HSE06 hybrid DFT gives W3MoTe8 (P63/mmc) a calculated min. direct gap of 1.44 eV, a calculated density of 8.51 g/cm³ and an E_compound − E_competing phases of 22 meV atom⁻¹.
HSE06 hybrid DFT gives Cu2SiTe3 (Cc, monoclinic) a calculated min. direct gap of 1.00 eV and a calculated fundamental gap including spin–orbit effects of 0.67 eV.
HSE06 hybrid DFT gives (NH4)2Ge7O15 (C2/c) a calculated min. direct gap of 4.89 eV and a calculated fundamental gap including spin–orbit effects of 4.89 eV.
HSE06 hybrid DFT predicts that ScTlRb2F6 (R-3, rhombohedral) has a calculated min. direct gap of 6.22 eV, a calculated fundamental gap including spin–orbit effects of 5.92 eV and a calculated SOC-corrected minimum direct gap of 5.92 eV.
DFT (PBEsol) predicts that sulvanite copper niobium selenide (P-43m, cubic) has a calculated min. direct gap of 1.78 eV. Measurements on it find a smallest direct gap of 2.45 eV (powder, optical absorption).
G₀W₀@HSE06 gives MgCs2Ge3Se8 (P212121, orthorhombic) (cell and ions relaxed in r2SCAN+rVV10) a calculated min. direct gap of 3.29 eV. In the lab, MgCs2Ge3Se8 (P212121) shows a band gap of 2.04 eV (orthorhombic).
HSE06 hybrid DFT predicts that GaAg2KF6 (P21/c, monoclinic) has a calculated min. direct gap of 4.09 eV and a calculated fundamental gap including spin–orbit effects of 3.92 eV.
HSE06 hybrid DFT gives InPd2Zr2Sb (I-42d, tetragonal) a calculated min. direct gap of 0.65 eV, a calculated fundamental gap including spin–orbit effects of 0.63 eV and a calculated SOC-corrected minimum direct gap of 0.63 eV.
HSE06 hybrid DFT gives NbAm2ScO6 (P21/c, monoclinic) a calculated min. direct gap of 0.90 eV.
HSE06 hybrid DFT gives zinc germanium dinitride (ZnGeN2) (Pmc21, orthorhombic) a calculated min. direct gap of 2.69 eV and a calculated fundamental gap including spin–orbit effects of 2.69 eV. Experimentally, ZnGeN2 (Pna21) has a band gap of 3.4 eV (direct) and a band gap of 3.2 eV (powder, diffuse reflectance at room temperature).
HSE06 hybrid DFT gives InAgGeS4 (I-4, tetragonal) a calculated min. direct gap of 2.82 eV and a calculated fundamental gap including spin–orbit effects of 2.76 eV.
r2SCAN meta-GGA gives RbNiC2N2Cl (I4/mmm, tetragonal) a calculated min. direct gap of 2.19 eV.
HSE06 hybrid DFT gives AuPd2F11 (Ibam, orthorhombic) a calculated min. direct gap of 2.48 eV, a calculated fundamental gap including spin–orbit effects of 2.52 eV and a calculated SOC-corrected minimum direct gap of 2.52 eV.
HSE06 hybrid DFT predicts that CsRb2AlS3 (C2/m) has a calculated min. direct gap of 3.86 eV and a calculated fundamental gap including spin–orbit effects of 3.86 eV.
HSE06 hybrid DFT predicts that C9H11BrN2O4 (P21, monoclinic) has a calculated min. direct gap of 4.07 eV and a calculated fundamental gap including spin–orbit effects of 4.00 eV.
r2SCAN+rVV10 gives UCs2SbS6 (R-3m, rhombohedral) a calculated min. direct gap of 0.72 eV and a calculated fundamental gap including spin–orbit effects of 0.63 eV.